Calculated properties

Task: estimate the r2SCAN+rVV10 result for Y5RuSb2 (Pnma).
Answer: volume 26.6 Å3/atom

Task: estimate the DFT-r2SCAN result for Zn3AsCl2I (Pm, monoclinic).
Answer: volume 27.3 Å3/atom

Task: estimate the r2SCAN+rVV10 result for GaSi4As (P63mc, hexagonal).
Answer: volume 20.8 Å3/atom

Task: estimate the rVV10 result for Be4Br6ICl (P1).
Answer: volume 27.0 Å3/atom

Task: estimate the rVV10 result for Ta2ZrHfSe8 (C2/m, monoclinic).
Answer: volume 24.3 Å3/atom

Task: estimate the DFT-r2SCAN result for Sr2Zn3In6 (P-62m).
Answer: volume 25.3 Å3/atom

Q: What does DFT-r2SCAN give for SrPdS2 (Cmcm)?
A: The volume is 23.5 Å3/atom.

Task: estimate the DFT-PBEsol result for HgCsNO3Cl2 (P63/mmc, hexagonal) (under biaxial strain of -0.5% in the (10-10) plane).
Answer: volume 21.6 Å3/atom

Task: estimate the r2SCAN+D4 result for VFeS2Cl2 (Cc, monoclinic).
Answer: volume 20.0 Å3/atom

Q: What does r2SCAN+rVV10 give for OsCs2P2 (Ibam, orthorhombic)?
A: The volume is 32.0 Å3/atom.

Q: What does DFT-r2SCAN give for Nb2Hf (I4/mmm, tetragonal)?
A: The volume is 19.4 Å3/atom.

Q: What does DFT-r2SCAN give for Ca3Co3N5 (P-1)?
A: The volume is 12.8 Å3/atom.

Q: What does r2SCAN+D3(BJ) give for Zr2S2SeTe (P3m1, trigonal) (under biaxial strain of +0.5% in the (0001) plane)?
A: The volume is 25.5 Å3/atom.

Q: What does DFT-r2SCAN give for ZnCuNaF6 (P-31c, trigonal)?
A: The volume is 12.4 Å3/atom.

Q: What does PET-OMat-S (machine-learned potential) give for Cu2Y2Se (P-6m2, hexagonal)?
A: The volume is 21.6 Å3/atom.

Q: What does DFT-r2SCAN give for SnCu2Ca (P63/mmc, hexagonal)?
A: The volume is 20.6 Å3/atom.

Q: What does SevenNet-l3i5 (machine-learned potential) give for NiTl2Br4 (P4/mmm, tetragonal)?
A: The volume is 36.9 Å3/atom.

Task: estimate the DFT-r2SCAN result for Zn3AuRhNiZr3 (P-6, hexagonal).
Answer: volume 16.8 Å3/atom

Task: estimate the SevenNet-l3i5 (machine-learned potential) result for Al2PSb (R-3m, rhombohedral).
Answer: volume 19.6 Å3/atom

Q: What does rev-vdW-DF2 give for SrGe2As2 (R-3m, rhombohedral)?
A: The volume is 24.2 Å3/atom.

Q: What does DFT-r2SCAN give for Ti2Dy12Si10O41 (C2/m, monoclinic)?
A: The volume is 13.4 Å3/atom.

Task: estimate the DFT-PBEsol result for Al5C3N (P63mc).
Answer: volume 11.3 Å3/atom
When it is measured, the volume is 11.22 Å³/atom (diffraction).

Task: estimate the DFT-r2SCAN result for Ti3Nb3GeSi2 (P-62m).
Answer: volume 16.1 Å3/atom

Task: estimate the optB88-vdW result for CClN (I4mm, tetragonal).
Answer: volume 22.2 Å3/atom
Measurements on CClN (Pmmn) find a volume of 21.63 Å³/atom (diffraction).

Q: What does DFT-r2SCAN give for NiPdTi2Si4 (Pm, monoclinic)?
A: The volume is 14.3 Å3/atom.

Q: What does DFT-r2SCAN give for thallium indium disulfide (R-3m, rhombohedral)?
A: The volume is 24.2 Å3/atom.
Experimentally, it has a volume of 23.39 Å³/atom (diffraction).

Q: What does DFT-r2SCAN give for UPaCs2O6 (Fm-3m, cubic)?
A: The volume is 17.1 Å3/atom.

Q: What does PET-OMat-S (machine-learned potential) give for MnSrSb2 (P4/nmm, tetragonal)?
A: The volume is 27.5 Å3/atom.

Task: estimate the DFT-PBEsol result for FeMoTi6 (Pm-3, cubic).
Answer: volume 15.1 Å3/atom

Q: What does DFT-HSE06 give for Ru2YP2 (Fmmm, orthorhombic)?
A: The volume is 15.3 Å3/atom.

Task: estimate the BLYP result for cesium fluorosilicate (Fm-3m, cubic) (under biaxial strain of -1% in the (111) plane).
Answer: volume 20.6 Å3/atom
In the lab, unstrained Cs2SiF6 (Fm-3m) shows a volume of 19.52 Å³/atom (diffraction).

Q: What does DFT-PBEsol give for Mg3PN3 (P63/mmc, hexagonal)?
A: The volume is 13.0 Å3/atom.